Calculated properties

compound; space group; system; method; remark; result; measured
La4CoBi2; I4/mmm; -; r²SCAN+rVV10; -; "elastic tensor component C11 96.0 GPa; elastic tensor component C12 35.2 GPa; elastic tensor component C13 36.1 GPa; elastic tensor component C33 96.1 GPa; elastic tensor component C44 22.9 GPa; elastic tensor component C66 37.6 GPa"; -
Ga3Ge2AsSe3; P2_1; -; r²SCANh; -; V/N 24.2 Å3/atom; -
Rb4Hg3F10; I4/mmm; -; r2SCAN meta-GGA; -; "shortest Hg–F distance 2.24 angstrom; shortest Rb–F distance 2.70 angstrom"; -
MoRu3P2; Pmn21; -; r2SCAN meta-GGA; -; bulk modulus K 273 GPa; -
La6ZnGe2; Immm; -; r2SCAN meta-GGA; -; "La 5d PDOS at E_F (states/eV/La atom) 0.96; La 4f PDOS at E_F (states/eV/La atom) 0.083; Zn 3d PDOS at E_F (states/eV/Zn atom) 0.016; Ge 4s PDOS at E_F (states/eV/Ge atom) 0.011; Ge 4p PDOS at E_F (states/eV/Ge atom) 0.19"; -
Ir2ZnAl; Pm-3m; -; DFT (PBEsol); -; ΔE relative to the Fm-3m configuration -5.260 meV atom⁻¹; -
TmZn3; Pnma; -; r2SCAN meta-GGA; -; "real part of the relative permittivity at 633 nm -3.7; ε″(633 nm) 20"; -
MgRhSn; P-62m; -; r2SCAN meta-GGA; -; E_form -0.47 eV/atom; -
Ti8PdAuZn2; I4/mmm; -; DFT (PBEsol); -; "mean density of states in a window of roughly ±0.4 eV centred on E_F 0.748 states/eV per atom; modulus of rigidity (Hill average) 55.91 GPa; modulus of elasticity (Hill average) 147.6 GPa; c11 201.8 GPa; c12 82.57 GPa; c13 125.8 GPa"; -
tungsten dioxide; P4_2/mnm; -; HSE06 hybrid DFT; -; calculated E_g (one spin channel) 4.95 eV; -
Gd3YO6; Cmc2_1; -; r2SCAN meta-GGA; "has imaginary modes; without LO-TO splitting"; maximum zone-center phonon frequency (no LO-TO splitting) 605 1/cm; -
non-crystalline indium tin zinc oxide (In0.52Sn0.28Zn0.2O1.54); -; -; r2SCAN meta-GGA; a learned potential made the glass; static relative permittivity 14.471; -
Rb3ZnBr6; Cmc2_1; -; r²SCAN+rVV10; -; "average Bader volume per Rb atom 29.2 Å³; average Bader volume per Zn atom 13.2 Å³; average Bader volume per Br atom 42.1 Å³"; -
Ti3RhAl2C; Fd-3m; -; r2SCAN meta-GGA; -; V/N 13.8 Å3/atom; -
CdZnSeS; R3m; electrons; r²SCAN + spin-orbit coupling; -; "Seebeck coefficient S at T = 300 K and doping concentration 1e+18 cm⁻³ -246 μV/K; Seebeck coefficient S at T = 300 K and doping concentration 1e+19 cm⁻³ -90 μV/K; Seebeck coefficient S at T = 300 K and doping concentration 1e+20 cm⁻³ -25 μV/K"; -
cadmium diphosphide; I4_122; -; r²SCAN + spin-orbit coupling; The undoped crystal's own electrons and holes change the coefficient by 10 μV/K or more up to 10¹⁸ per cm³ at 900 K, and the second set's often at heavier doping and lower temperature too. Those values hang on the gap, and on giving electrons and holes the same relaxation time. r2SCAN usually makes a gap too narrow. HSE06 gives these bands a gap of 1.36 eV; "a-axis Seebeck coefficient α_a (undoped, T = 600 K) 203 μV/K; a-axis Seebeck coefficient α_a (undoped, T = 900 K) 129 μV/K; Seebeck coefficient S_c of the undoped material at 600 K -450 μV/K; Seebeck coefficient S_c of the undoped material at 900 K -319 μV/K"; -
15R-silicon carbide; -; -; r2SCAN meta-GGA; -; "m_h* (ab plane) 1.1 m_e; hole mass parallel to the c-axis 1.4 m_e"; "SiC (4H, P63mc): hole mass 0.66 m_e (in the basal plane); SiC (6H, P63mc): hole mass 1.85 m_e (along c)"
magnesium hexafluorotitanate; Fm-3m; -; RPA@r²SCAN; -; E_form -3.60 eV/atom; -
KCuZrSe3; Cmcm; Se vacancy, site 8f at 0 0.38 0.55, in the growth that favours it most; r²SCAN with HSE06 band edges; further charges may be stable; ΔH_f (E_F = E_VBM + E_g/2) 1.34 eV; -
HfCuZn (11-20) surface; P-6m2; 10.7 Å film; DFT (PBEsol); -; electron work function 4.56 eV; -
Mg6ZrO8; Fm-3m; self-localized hole; r2SCAN meta-GGA; The perfect crystal gains by a distortion that a defect or a carrier set off in another calculation, so it is probably unstable at 0 K, and these numbers are for the undistorted form; "energy gain of the trapped state over the delocalized state 0.58 eV; energy level above the valence band maximum 1.38 eV; energy cost of the lattice distortion 0.80 eV"; -
quaternary Heusler MnCoNiSn; F-43m; -1% biaxial strain in the (001) plane; HSE06 hybrid DFT; -; magnetization M 1.51 μB per atom; unstrained MnCoNiSn (F-43m): saturation moment per atom 1.2 μB (5 K, magnetisation isotherm to 50 kOe)
PtSi2; Pnnm; -; PBEsol + spin-orbit coupling; -; "a-axis plasma energy 3.4 eV; plasma energy ħω_p in the b direction 4.9 eV; ħω_p,c 3.1 eV"; -
Lu2Ni2In; -; film, in (100) orientation,, about 7 Å thick; BEEF-vdW; -; electron work function 3.49 eV; -